DFT results

According to PBE+D3(BJ), coloradoite (mercury telluride) has an atomic volume of 35 Å³ per atom. In experiments on it, the volume is 34.01 Å³/atom (diffraction).
At the GGA-PBEsol level, Ge1 In2 Li1 (#225) shows an electronic DOS in a window of about ±0.2 eV centered on the Fermi energy of 0.531 states/eV per atom, an average band velocity magnitude at EF of 6.528 10⁵ m/s, a single-crystal elastic constant C11 of 34.04 GPa, a single-crystal elastic constant C12 of 50.78 GPa and a single-crystal elastic constant C44 of 10.25 GPa.
At the r²SCAN level, N1 Se1 Zr2 (#194) shows a theoretical E_gap of 0.0 eV.
According to HSE, anti-Ruddlesden–Popper Ca4As2O (I4/mmm) has an enthalpy of formation of -1.8 eV per atom.